Computed values

formula & space group & system & theory & remark & result & experimental value \\
\hline
Mo3Ti4 & R-3m, no. 166 & - & DFT-r2SCAN & - & calculated Eg 0.00 eV & - \\
SmCH & C2/m, no. 12 & - & DFT-r2SCAN & - & unscreened intraband plasma energy 3.25 eV; smallest principal Drude plasma energy ħω_p 2.59 eV; ħω of the lowest plasmon 3.44 eV; photon-energy span of the clear window above the plasmon 0.00 eV; −Re(ε)/Im(ε) at a wavelength of 633 nm 0.31; solar energy absorption of an opaque layer 48 % & - \\
C14H8I2 & C2/c, no. 15 & - & r²SCAN+rVV10 & - & E_above_hull 190 meV/atom; cohesive energy Ec 5.31 eV atom⁻¹; calculated density 2.50 g/cc; SOC-corrected formation energy 0.084 eV atom⁻¹ & - \\
Ag4Li2Te2Se & P-3m1, no. 164 & - & r²SCAN+D4 & - & enthalpy of formation -0.45 eV atom⁻¹ & - \\
Cu2CsBr3 (221) & Cmcm, no. 63 & - & r²SCAN+rVV10 & - & surface energy σ 0.22 J m-2 & - \\
In3Pd4La & R-3m, no. 166 & - & DFT-r2SCAN & - & imaginary part of the dielectric constant due to interband transitions at 0.5 eV 64; imaginary part of the dielectric constant due to interband transitions at 0.75 eV 44; imaginary part of the dielectric constant due to interband transitions at 1 eV 39; imaginary part of the dielectric constant due to interband transitions at 1.25 eV 22; imaginary part of the dielectric constant due to interband transitions at 1.5 eV 13; imaginary part of the dielectric constant due to interband transitions at 2 eV 6.8 & - \\
ZrY2S5 & Cmcm, no. 63 & - & r²SCAN+rVV10 & - & mean atoms-in-molecules (AIM) charge on Y 2.04 e; mean atoms-in-molecules (AIM) charge on Zr 2.23 e; mean atoms-in-molecules (AIM) charge on S -1.26 e & - \\
NaSbO2 & C2/c, no. 15 & - & r²SCAN shifted to the HSE06 gap & - & calculated absorption edge offset above Eg 0.41 eV; threshold energy for direct absorption of 10 per micrometer 3.96 eV; direct absorption coefficient at 589 nm 0.00 per μm; η_max of an ideal 0.5 μm thick solar cell (direct transitions only) 8.3 % & - \\
Ga4Zn3PtBa2 & P-4m2, no. 115 & - & DFT-r2SCAN & - & bare plasma frequency ωpl 4.62 eV; root-mean-square Fermi velocity 6.55 ×10⁵ m/s; resistivity–mean free path product (ρλ) 16.0 ×10⁻¹⁶ Ω m²; ωp,min 3.11 eV; largest principal plasma frequency 5.22 eV; product of resistivity and electron mean free path along the most favourable axis 12.6 ×10⁻¹⁶ Ω m² & - \\
BeCdZn2P4 & P21 & (001) surface & DFT-r2SCAN & - & surface ionisation energy 4.63 eV & - \\
La2Rh4Bi3Sb & P-4m2 & - & DFT-r2SCAN & - & mean La Bader volume 23.6 Å^3; mean Rh Bader volume 21.8 Å^3; mean Bi Bader volume 24.7 Å^3; mean Sb Bader volume 23.3 Å^3 & - \\
Co2Ti3WP6O24 & R3, no. 146 & - & DFT-HSE06 & - & calculated direct gap Eg^dir 1.19 eV & - \\
Y2Cu2O2TeS & P4mm & - & r²SCAN shifted to the HSE06 gap & - & refractive index at 589 nm (E ⊥ c) 2.96; n (E ∥ c, λ = 589 nm) 2.80 & - \\
Ga3Co2Ca2 & C2/m, no. 12 & - & DFT-r2SCAN & - & calculated density 5.24 g/cc & - \\
C10H10F4N3NbO & Cc, no. 9 & - & r²SCAN+rVV10 & - & calculated Eg 2.91 eV & - \\
rutile-type RuO2 & - & - & optB86b-vdW & - & enthalpy of formation -1.19 eV atom⁻¹ & formation enthalpy = -72 kcal/mol (298 K) \\
CsPbTlCl6 & P312 & -1% biaxial strain in the (11-20) plane & DFT-r2SCAN & - & cell volume per atom 37.8 Å³ per atom & - \\
ScAuSrSe3 & P21/m, no. 11 & - & DFT-r2SCAN & has imaginary modes; may be too low, without LO-TO splitting & phonon cut-off frequency ν_max 271 cm⁻¹ & - \\
BiPtBa & Imma, no. 74 & - & r²SCAN+rVV10 & - & minimum Pt–Bi interatomic distance 2.75 Å; Pt–Pt nearest-neighbor distance 2.75 Å; minimum Ba–Pt interatomic distance 3.30 Å & - \\
NpCa2Na2O6 & C2/m, no. 12 & - & DFT-r2SCAN & - & cell volume per atom 14.9 Å³ per atom & - \\
CaSr8 & I4/mmm, no. 139 & - & DFT-r2SCAN & - & zz component of the Ca electric-field-gradient tensor in its principal axis system 0.07 ×10²¹ V/m²; electric field gradient asymmetry η at the calcium nucleus 0.00; Ca quadrupolar coupling constant CQ (absolute value) 0.072 MHz; frequency of the uppermost Ca NQR line 0.015 MHz & - \\
half-Heusler BiNiDy & - & - & DFT-r2SCAN & - & aa component of the lattice thermal conductivity tensor at room temperature (BTE with r2SCAN force constants) 10.48 W/m-K; lattice contribution to the thermal conductivity along b at room temperature (Boltzmann transport, r2SCAN meta-GGA) 10.48 W/m-K; phonon thermal conductivity along the c axis at room temperature from r2SCAN Boltzmann transport calculations 10.48 W/m-K; cutoff MFP giving half of the total lattice thermal conductivity at room temperature by the BTE with the r2SCAN meta-GGA 32.7 nm; mean κ_lat at room temperature with no phonon–isotope scattering (r2SCAN phonon BTE) 10.58 W/m-K; four-phonon scattering fraction for heat-carrying modes at room temperature from the Boltzmann transport equation with r2SCAN 7.2 % & - \\
SbF3 & P212121, no. 19 & - & DFT-r2SCAN & - & zz component of the Sb electric-field-gradient tensor in its principal axis system -38.0 ×10²¹ V/m²; electric field gradient asymmetry η at the antimony nucleus 0.14; Sb quadrupolar coupling constant CQ (absolute value) 499 MHz; frequency of the uppermost Sb NQR line 149 MHz & SbF3 (Ama2): field gradient asymmetry = 0.052 (for Sb, at 298 K, by nuclear quadrupole resonance), quadrupole coupling = 527.1 MHz (for Sb, for ¹²¹Sb, at 298 K, by nuclear quadrupole resonance) \\
SnAl3Y2 & Pmm2, no. 25 & - & DFT-r2SCAN & - & 4d orbital population per Y atom (occupied states) 2.2; EF-referenced center of mass of the occupied Y 4d partial DOS -1.93 eV; 3p orbital population per Al atom (occupied states) 2.3; EF-referenced center of mass of the occupied Al 3p partial DOS -2.88 eV; 5s orbital population per Sn atom (occupied states) 1.2; EF-referenced center of mass of the occupied Sn 5s partial DOS -8.57 eV & - \\
KCsSeS & P3m1, no. 156 & - & r²SCAN+rVV10 & - & E_above_hull 30 meV/atom; cohesive energy Ec 2.99 eV atom⁻¹; calculated density 3.18 g/cc & - \\
NiMoTiHf & F-43m, no. 216 & - & DFT-HSE06 & - & lowest optical-branch frequency at the BZ center (negative for an imaginary mode) 167.6 cm⁻¹ & - \\
Sr4SbAs & P4/mmm, no. 123 & - & r²SCAN+rVV10 & - & elastic tensor component C11 56.8 GPa; elastic tensor component C12 30.3 GPa; elastic tensor component C13 13.5 GPa; elastic tensor component C33 74.3 GPa; elastic tensor component C44 13.1 GPa; elastic tensor component C66 30.9 GPa & - \\
Al2CuHf & Cmcm, no. 63 & - & DFT-r2SCAN & - & imaginary part of the dielectric constant due to interband transitions at 0.5 eV 47; imaginary part of the dielectric constant due to interband transitions at 0.75 eV 47; imaginary part of the dielectric constant due to interband transitions at 1 eV 36; imaginary part of the dielectric constant due to interband transitions at 1.25 eV 26; imaginary part of the dielectric constant due to interband transitions at 1.5 eV 23; imaginary part of the dielectric constant due to interband transitions at 2 eV 17 & - \\
Ga2TeS & P63mc, no. 186 & - & PBEsol+D3(BJ) & without LO-TO splitting & highest-frequency Γ mode without LO–TO splitting 323 cm⁻¹ & - \\
Ga2RhY & Cmcm, no. 63 & - & DFT-r2SCAN & - & B0 107 GPa & - \\
Ba2BeN2 & I4/mmm & -0.75% uniaxial strain along [100] & PBEsol+D3(BJ) & - & calculated minimum vertical band gap 0.692 eV & - \\
KNa3FeH6 & R-3m & - & DFT-HSE06 & - & calculated direct gap Eg^dir 2.80 eV; bandgap calculated with spin–orbit coupling (SOC) 2.68 eV & - \\